According to r2SCAN+rVV10, TlSmTe2 (R-3m, #166) has a vibrational contribution to the free energy at 50 K of 13 meV atom⁻¹, a vibrational contribution to the free energy at 100 K of 3 meV atom⁻¹, a vibrational contribution to the free energy at 200 K of -32 meV atom⁻¹, a vibrational contribution to the free energy at 298 K of -80 meV atom⁻¹, a vibrational contribution to the free energy at 600 K of -270 meV atom⁻¹ and a vibrational contribution to the free energy at 1000 K of -582 meV atom⁻¹.

At the r²SCAN level, ordered Ba0.5Sr0.5PdIn (P-3m1, #164) shows an interband imaginary permittivity ε″ at 0.5 eV of 63, an interband imaginary permittivity ε″ at 0.75 eV of 33, an interband imaginary permittivity ε″ at 1 eV of 23, an interband imaginary permittivity ε″ at 1.25 eV of 21, an interband imaginary permittivity ε″ at 1.5 eV of 14 and an interband imaginary permittivity ε″ at 2 eV of 6.1.

At the r²SCAN level, VPd14Sn (P4/mmm, #123) shows a bare plasma frequency ωpl of 3.81 eV, a vF,rms of 2.78 ×10⁵ m/s, a ρ·λ of 11.0 ×10⁻¹⁶ Ω m², a min. plasma freq. of 3.22 eV, an ωp,max of 4.07 eV and a resistivity × MFP along the best axis of 9.88 ×10⁻¹⁶ Ω m².

According to r2SCAN+rVV10, the (10-1) surface of Ba5CaTe6 (C2/m) (ending in Te over Ba5CaTe4) has an outward displacement of the outermost Te atoms relative to the slab centre of -0.06 Å.

According to r²SCAN, Y3RuAl3Si2 (P-62m) has a volume of 19.4 Å^3/atom.

At the GGA-PBEsol level, BaScAgS2Se (Cmcm) (at 1 GPa) (remark: doubtful) shows an average ε∞ of 8.125 and a n_avg (long-wavelength limit, mean over directions) of 2.850.

At the r²SCAN level, Mg2CoGa (P6_3/mmc, #194) shows an EFG Vzz (Mg) of -0.50 ×10²¹ V/m², a Mg quadrupolar asymmetry parameter ηQ of 0.19, a Mg quadrupolar coupling magnitude of 2.39 MHz, a maximum magnesium nuclear quadrupole resonance (NQR) frequency of 0.711 MHz, an EFG Vzz (Co) of -3.90 ×10²¹ V/m² and a Co quadrupolar asymmetry parameter ηQ of 0.54.

At the r²SCAN level, Ti4Co2Pt3 (P-3m1, #164) shows a DOS at EF of 0.50 per eV per atom.

According to r²SCAN, Sr2MgWN4 (Pmmn) has an effective mass of electrons of 1.10 mₑ.

At the Boltzmann equation in PET-MAD, on a structure that the potential relaxed and DFT didn't level, Zn2AuInTe4 (I-4) (temperature: 300) shows a mode-averaged relative phonon linewidth ⟨Γ/ω⟩ (MLFF + BTE, 300 K) of 17.40 %.

At the r²SCAN level, CaPO3 (P2_1/c, #14) shows a r²SCAN bandgap excluding SOC of 6.02 eV.

At the r2SCAN+U level, CrP3O9 (P21/c) (at 600 K) shows a volumetric specific heat at constant volume of 2.35 MJ/(m³ K).

At the HSE12s level, Ni3Si (Pm-3m, #221) shows a wavenumber of the lowest-lying optical phonon at the Brillouin zone centre (negative if imaginary) of 202.4 cm-1.

Measurements on unstrained Nb5Se4 (I4/m) find a band gap of 0 eV (a metal, no gap). At the HSE level, Nb5Se4 (I4/m, #87) (+2% biaxial strain in the (110) plane) shows a calculated electronic band gap of 0.00 eV.

According to r²SCAN, Sc4Ru3Pt (R-3m, #166) has a reflectivity (450 nm) of 37 %, a reflectivity (550 nm) of 46 %, a reflectivity (633 nm) of 48 % and a reflectivity (650 nm) of 50 %.

According to r²SCAN, Y8P3S4 (C2/m, #12) has a shear modulus of elasticity of 57.7 GPa, a Young's modulus E of 142 GPa, a lateral contraction ratio ν of 0.23, a density of 4.49 g/cm^3, a K of 88.4 GPa and a universal elastic anisotropy index of 0.58.

According to r²SCAN, CuRhF6 (R-3, #148) (remark: without LO-TO splitting) has a highest optical phonon frequency at Γ of 550 cm-1.

At the r²SCAN level, the Ga 2p core level of CaGa3Al (I4mm, #107) (reference: gallium, in space group 64) shows a binding energy below the Fermi energy of 1116.44 eV, a core-level binding energy shift of 0.04 eV, a core-level binding energy shift due to initial-state effects of 0.11 eV and a core-hole screening contribution to the binding energy shift of -0.07 eV.

According to TPSS, ordered Mg0.2Cd0.4Zn0.4O (C222, #21) (remark: doubtful: it includes the strain energy of another functional's geometry) has a total energy with respect to the I-4m2-ordered phase of -2.776 meV atom⁻¹.

At the r²SCAN level, SrTi(BO3)2 (R-3, #148) shows a wavenumber of the highest-lying longitudinal polar phonon of 1400 cm-1.

According to r²SCAN, β-MoB2 has a second-largest principal plasma energy ħω_p as a fraction of the largest of 0.75, a solar absorptivity of a planar surface of 43 %, a visible light transmittance of a film 10 nm thick of 28 %, a plasmonic figure of merit −ε′/ε″ at 350 nm of 0.00, a R(350 nm) of 41 % and a reflectivity difference ΔR between polarisations at λ = 350 nm of 17 points.

At the r²SCAN level, a (20-21)-oriented BaCo2Al9 surface (P6/mmm, #191) (no spin) shows a workfunction of 4.07 eV.

According to r²SCAN, Sr2MgPt (Cmcm, #63) has a width of the hyperbolic region of 0.00 eV and an average interband ε₂ between 800 and 2500 nm of 29.

At the PET-MAD-S 1.6 (machine-learned potential) level, Hf2AgCu (P4mm) shows a B0 of 122 GPa.

According to r2SCAN with HSE06 band edges, Al on the Ge site (Al_Ge) in chalcopyrite-type ZnGeP2 (in the growth that favours it most) has a formation energy at the VBM for charge state +1 of 1.42 eV, a formation energy at the VBM for charge state 0 of 0.79 eV and a formation energy at the VBM for charge state -1 of 0.82 eV.

At the r2SCAN+rVV10 level, CsAuI2Br (I4/mmm, #139) shows an effective mass of electrons of 0.19 mₑ.

According to r2SCAN+U, In3CrO6 (P2_1/c, #14) has a me* along b of 0.26 mₑ, an electron effective mass along a direction 16° from [001] of 0.27 mₑ and a me* (16° from a*) of 0.29 mₑ.

At the GGA-PBEsol level, AgCuIn2 (Amm2, #38) shows a B0 of 80 GPa.

According to r2SCAN + spin-orbit coupling, holes in BiPdSbO6 (P312) (remark: The undoped crystal's own electrons and holes change the coefficient by 10 μV/K or more up to 10¹⁹ per cm³ at 900 K, and the second set's often at heavier doping and lower temperature too. Those values hang on the gap, and on giving electrons and holes the same relaxation time. r2SCAN usually makes a gap too narrow. HSE06 gives these bands a gap of 1.62 eV) has a 900 K Seebeck coefficient when doped to 1e+18 carriers per cubic centimeter of 156 μV K⁻¹, a 900 K Seebeck coefficient when doped to 1e+19 carriers per cubic centimeter of 570 μV K⁻¹, a 900 K Seebeck coefficient when doped to 1e+20 carriers per cubic centimeter of 388 μV K⁻¹ and a 900 K Seebeck coefficient when doped to 1e+21 carriers per cubic centimeter of 195 μV K⁻¹.

At the r2SCAN + spin-orbit coupling level, holes in C6H4Ag2N4 (P2_1/c, #14) shows a 600 K Seebeck coefficient when doped to 1e+18 carriers per cubic centimeter of 752 μV K⁻¹, a 600 K Seebeck coefficient when doped to 1e+19 carriers per cubic centimeter of 554 μV K⁻¹, a 600 K Seebeck coefficient when doped to 1e+20 carriers per cubic centimeter of 357 μV K⁻¹ and a 600 K Seebeck coefficient when doped to 1e+21 carriers per cubic centimeter of 179 μV K⁻¹.

According to r²SCAN, Mg3AgZn (Cmcm, #63) has a bare plasma frequency ωpl of 7.38 eV, a vF,rms of 11.3 ×10⁵ m/s, a ρ·λ of 10.6 ×10⁻¹⁶ Ω m², a min. plasma freq. of 7.07 eV, an ωp,max of 7.55 eV and a resistivity × MFP along the best axis of 10.1 ×10⁻¹⁶ Ω m².

According to r2SCAN+rVV10, cubic Ti2C(111) deposited on hexagonal Ti2AlC(0001) has a work of separation (WoS) of 5.72 J m-2, a closest atomic contact across the interface of 2.15 Å and a Φ(Ti2C) − Φ(Ti2AlC) of 0.27 eV.